Calculated properties

Q: What does r2SCAN + SOC give for Cs₂KScSb₂ (#72)?
A: The r2SCAN Eg w/ SOC is 1.41 eV.

Q: What does r2SCAN + SOC give for NaPb₂AlF₈ (#2)?
A: The r2SCAN Eg w/ SOC is 4.83 eV.

Q: What does r2SCAN + SOC give for SrZnOS (#36)?
A: The r2SCAN Eg w/ SOC is 3.08 eV.

Task: estimate the r2SCAN + SOC result for Ba₂Al₃O₆F (#2).
Answer: r2SCAN Eg w/ SOC 5.01 eV

Q: What does r2SCAN + SOC give for NaBaAgSnSe₄ (#82)?
A: The r2SCAN Eg w/ SOC is 1.18 eV.

Task: estimate the r2SCAN + SOC result for KZn₄P₃ (#166).
Answer: r2SCAN Eg w/ SOC 0.72 eV

Task: estimate the r2SCAN + SOC result for Na₄Ac₃SbS₈ (#166).
Answer: r2SCAN Eg w/ SOC 2.20 eV

Task: estimate the r2SCAN + SOC result for CdSb₂ (#96).
Answer: r2SCAN Eg w/ SOC 0.85 eV

Task: estimate the r2SCAN + SOC result for UO₂Br₂·3H₂O (#14).
Answer: r2SCAN Eg w/ SOC 1.73 eV

Task: estimate the r2SCAN + SOC result for PoS (#1).
Answer: r2SCAN Eg w/ SOC 0.36 eV

Task: estimate the r2SCAN + SOC result for C₁₆H₁₄MnN₃O₄ (#2).
Answer: r2SCAN Eg w/ SOC 2.53 eV

Task: estimate the r2SCAN + SOC result for BaLaAuS3 (Pnma).
Answer: r2SCAN Eg w/ SOC 2.04 eV

Q: What does r2SCAN + SOC give for Ag₆TaNbS₈ (#115)?
A: The r2SCAN Eg w/ SOC is 1.86 eV.

Q: What does r2SCAN + SOC give for elpasolite Cs₂LiYCl₆ (#225)?
A: The r2SCAN Eg w/ SOC is 5.40 eV.
Measurements on it find a band gap of 7.5 eV (estimate from optical spectroscopy).

Q: What does r2SCAN + SOC give for Mg₂CdAs₂ (#156)?
A: The r2SCAN Eg w/ SOC is 0.81 eV.

Task: estimate the r2SCAN + SOC result for Rb₂PbP₄O₁₂ (#82).
Answer: r2SCAN Eg w/ SOC 4.76 eV

Q: What does r2SCAN + SOC give for CaLa2Se4 (I-42d)?
A: The r2SCAN Eg w/ SOC is 2.08 eV.

Task: estimate the r2SCAN + SOC result for Ga₃AsS₃ (#8).
Answer: r2SCAN Eg w/ SOC 1.21 eV

Q: What does r2SCAN + SOC give for CaSnI (#166)?
A: The r2SCAN Eg w/ SOC is 0.71 eV.

Q: What does r2SCAN + SOC give for CeSe2S (P21/m)?
A: The r2SCAN Eg w/ SOC is 0.62 eV.

Task: estimate the r2SCAN + SOC result for C₄H₇O₃N (#7).
Answer: r2SCAN Eg w/ SOC 5.38 eV

Q: What does r2SCAN + SOC give for SrCa₂Bi₂ (#164)?
A: The r2SCAN Eg w/ SOC is 1.13 eV.